Simulation summary

compound  space group  system  experimental value  functional  result
EuZnSn  Pnma  -  -  DFT (r2SCAN)  distance to the convex hull 8 meV atom⁻¹; E_coh 2.92 eV/atom; D(EF) 0.30 per eV per atom; bare linear specific-heat coefficient γb 2.13 mJ/(mol K²); theoretical density 7.49 g/cm^3; formation energy per atom including spin-orbit coupling -0.623 eV/atom
τ7-Fe₂Al₃Si₃  -  -  -  DFT (r2SCAN)  distance to the convex hull 15 meV atom⁻¹; E_coh 4.48 eV/atom; D(EF) 0.24 per eV per atom; bare linear specific-heat coefficient γb 4.48 mJ/(mol K²); theoretical density 4.43 g/cm^3
Na₄Np₃VS₈  R-3m  -  -  DFT (r2SCAN)  distance to the convex hull 20 meV atom⁻¹; E_coh 4.62 eV/atom; D(EF) 0.17 per eV per atom; bare linear specific-heat coefficient γb 6.6 mJ/(mol K²); theoretical density 5.13 g/cm^3; formation energy per atom including spin-orbit coupling -1.742 eV/atom
Li₄V₃(CO₃)₆  P-1  -  -  r²SCAN+U  distance to the convex hull 36 meV atom⁻¹; D(EF) 0.19 per eV per atom; bare linear specific-heat coefficient γb 14.3 mJ/(mol K²); theoretical density 2.94 g/cm^3
CrIr₅P  P4/mmm  -  -  DFT (r2SCAN)  distance to the convex hull 83 meV atom⁻¹; E_coh 6.33 eV/atom; D(EF) 0.53 per eV per atom; bare linear specific-heat coefficient γb 8.68 mJ/(mol K²); theoretical density 17.64 g/cm^3; formation energy per atom including spin-orbit coupling -0.250 eV/atom
TmNiAl  P-62m  -  -  DFT (r2SCAN)  distance to the convex hull 9 meV atom⁻¹; D(EF) 0.70 per eV per atom; bare linear specific-heat coefficient γb 4.98 mJ/(mol K²); theoretical density 8.16 g/cm^3
Bi2O2(TeO3)  Aem2  -  -  r²SCAN+rVV10  S_vib(50 K) 32.0 J/(mol K); S_vib(100 K) 83.2 J/(mol K); S_vib(200 K) 165.6 J/(mol K); S_vib(298 K) 227.2 J/(mol K); S_vib(600 K) 352.0 J/(mol K); S_vib(1000 K) 450.4 J/(mol K)
K₂MgSnTe₄  I-42m  -  -  r²SCAN+rVV10  S_vib(50 K) 68.0 J/(mol K); S_vib(100 K) 159.2 J/(mol K); S_vib(200 K) 280.0 J/(mol K); S_vib(298 K) 356.0 J/(mol K); S_vib(600 K) 492.8 J/(mol K); S_vib(1000 K) 594.4 J/(mol K)
IrPtSi  F-43m  -  -  PET-OMAD-S (machine-learned potential)  lowest ω_opt(Γ) (< 0 if imaginary) 185.6 cm-1; average linear CTE at 300 K 7.869 ×10⁻⁶ K⁻¹; average Grüneisen parameter at 300 K 2.272; isobaric heat capacity at 300 K 68.40 J/(mol K); standard entropy at 298.15 K 89.28 J/(mol K)
NiCu₂  Cmcm  -  -  DFT (r2SCAN)  distance to the convex hull 47 meV atom⁻¹; E_coh 4.10 eV/atom; D(EF) 0.38 per eV per atom; bare linear specific-heat coefficient γb 2.70 mJ/(mol K²); theoretical density 9.30 g/cm^3
Ti₂SnSe₆  P-31m  external pressure of 2 GPa  -  PBEsol+DMFT  linear specific heat coefficient γ 5.319 mJ/(mol K²)
GdCu₂Sn₂  P4/nmm  -  -  DFT (r2SCAN)  distance to the convex hull 20 meV atom⁻¹; E_coh 4.04 eV/atom; D(EF) 0.30 per eV per atom; bare linear specific-heat coefficient γb 3.50 mJ/(mol K²); theoretical density 8.49 g/cm^3; formation energy per atom including spin-orbit coupling -0.373 eV/atom
Sr3Hf2ZrAs6  C2/m  -  -  DFT (r2SCAN)  distance to the convex hull 0.0 meV atom⁻¹; E_coh 4.76 eV/atom; D(EF) 0.10 per eV per atom; bare linear specific-heat coefficient γb 3.0 mJ/(mol K²); theoretical density 6.49 g/cm^3; formation energy per atom including spin-orbit coupling -1.345 eV/atom
Y3Cu2Al7  R-3m  -  -  DFT (r2SCAN)  distance to the convex hull 0.0 meV atom⁻¹; E_coh 4.31 eV/atom; D(EF) 0.40 per eV per atom; bare linear specific-heat coefficient γb 11.3 mJ/(mol K²); theoretical density 4.41 g/cm^3
Y₅ZrAg₄  P4/mmm  -  -  DFT (r2SCAN)  distance to the convex hull 39 meV atom⁻¹; E_coh 4.00 eV/atom; D(EF) 0.71 per eV per atom; bare linear specific-heat coefficient γb 16.7 mJ/(mol K²); theoretical density 6.51 g/cm^3
Ca₆GeO₈  Fm-3m  -  -  DFT (r2SCAN)  S_vib(50 K) 8 J/(mol K); S_vib(100 K) 50 J/(mol K); S_vib(200 K) 171 J/(mol K); S_vib(298 K) 282 J/(mol K); S_vib(600 K) 514 J/(mol K); S_vib(1000 K) 699 J/(mol K)
PdZrO₃  P-1  -  -  PET-MAD, harmonic, on a structure that the potential relaxed and DFT didn't  first phononic band gap edge ratio from a machine-learned interatomic potential (upper/lower, 1 when there is no gap) 1; ZPE (MLIP) 67.0 meV atom⁻¹; vibrational contribution to the entropy at T = 298 K (ML potential) 95.0 J/(mol K)
Nb₃Pd  Pm-3n  -  -  PET-OMAD-S (machine-learned potential)  average linear CTE at 300 K 7.843 ×10⁻⁶ K⁻¹; average Grüneisen parameter at 300 K 1.764; isobaric heat capacity at 300 K 97.32 J/(mol K); standard entropy at 298.15 K 147.68 J/(mol K)
LaGe  Cmcm  -  -  r²SCAN, harmonic, at constant volume  harmonic vibrational heat capacity at 298 K calculated with r2SCAN 48.4 J/(mol K)
CaSc₂Ga₄  Immm  -  -  DFT (r2SCAN)  distance to the convex hull 51 meV atom⁻¹; E_coh 3.67 eV/atom; D(EF) 0.60 per eV per atom; bare linear specific-heat coefficient γb 9.87 mJ/(mol K²); theoretical density 4.67 g/cm^3
HP-Bi2O3  P31c  -  Bi2O3 (P21/c): standard entropy = 152 J/(mol K) (298.15 K, evaluated compilation)  DFT (r2SCAN)  S_vib(50 K) 23.0 J/(mol K); S_vib(100 K) 55.5 J/(mol K); S_vib(200 K) 109.0 J/(mol K); S_vib(298 K) 149.5 J/(mol K); S_vib(600 K) 229.5 J/(mol K); S_vib(1000 K) 291.5 J/(mol K)
Hf2Zn  I4/mcm  -  -  DFT (r2SCAN)  distance to the convex hull 45 meV atom⁻¹; E_coh 4.89 eV/atom; D(EF) 0.72 per eV per atom; bare linear specific-heat coefficient γb 5.07 mJ/(mol K²); theoretical density 12.16 g/cm^3; formation energy per atom including spin-orbit coupling -0.156 eV/atom
Pt₃Ni  I4/mmm  (100) surface plane, t_film = 3.8 Å  -  PBEsol+DMFT  linear specific heat coefficient γ 29.416 mJ/(mol K²)
YV₆Ge₆  Immm  -  -  DFT (r2SCAN)  distance to the convex hull 7 meV atom⁻¹; E_coh 4.73 eV/atom; D(EF) 0.32 per eV per atom; bare linear specific-heat coefficient γb 9.9 mJ/(mol K²); theoretical density 6.92 g/cm^3